Calculated properties

r2SCAN gives IrZnGa$_2$ [P4$_2$/mnm] a volume of 17.5 Å³ per atom.

r2SCAN predicts that PbSiC2 [P3m1] has a volume of 14.1 Å³ per atom.

r²SCAN+rVV10 predicts that Rb3BAs2 [C2/c] has a volume of 33.9 Å³ per atom. Experimentally, it has a volume of 34.62 Å³/atom (diffraction).

r²SCAN+rVV10 gives Cs$_3$Ca$_2$MgBi$_3$ [Cmme] a volume of 42.1 Å³ per atom.

r2SCAN predicts that ScCuS$_2$ [P3m1] has a volume of 18.2 Å³ per atom. When it is measured, the volume is 18.40 Å³/atom (diffraction).

PET-OMAD-S (machine-learned potential) predicts that TiTaCN [P4/mmm] has a volume of 10.2 Å³ per atom.

PBE predicts that B$_2$AlN$_3$ [I$\bar{4}$m2] has a volume of 7.4 Å³ per atom.

rev-vdW-DF2 predicts that SnGeTe2 [R3m] has a volume of 30.0 Å³ per atom.

r2SCAN predicts that K$_3$VO$_4$ [P2$_1$/m] has a volume of 18.1 Å³ per atom. In the lab, K3VO4 (I-42m) shows a volume of 17.82 Å³/atom (diffraction).

SevenNet-0 (machine-learned potential) gives WC-type MoP (at 2 GPa) a volume of 14.5 Å³ per atom. Experimentally, MoP (P-6m2) at ambient pressure has a volume of 14.35 Å³/atom (diffraction).

r2SCAN gives Y$_2$Tl$_3$ [Fdd2] (spin-restricted) a volume of 26.9 Å³ per atom.

r2SCAN predicts that BaCaZr2O6 [P42mc] has a volume of 13.9 Å³ per atom.

PBEsol predicts that rock-salt KCl [Fm-3m] has a volume of 30.5 Å³ per atom. In the lab, it shows a volume of 31.08 Å³/atom (298 K, diffraction).

r2SCAN predicts that LiBeBO$_3$ [Cc] has a volume of 7.8 Å³ per atom. In experiments on LiBeBO3 (P-1), the volume is 8.54 Å³/atom (293 K, diffraction).

PBE gives wurtzite AlN [P63mc] (at 1.5 GPa) a volume of 10.6 Å³ per atom. Experiment gives AlN (P63mc) at ambient pressure a volume of 10.43 Å³/atom (diffraction).

r²SCAN+rVV10 predicts that BaCaCdSb$_2$ [Cmc2$_1$] has a volume of 32.8 Å³ per atom.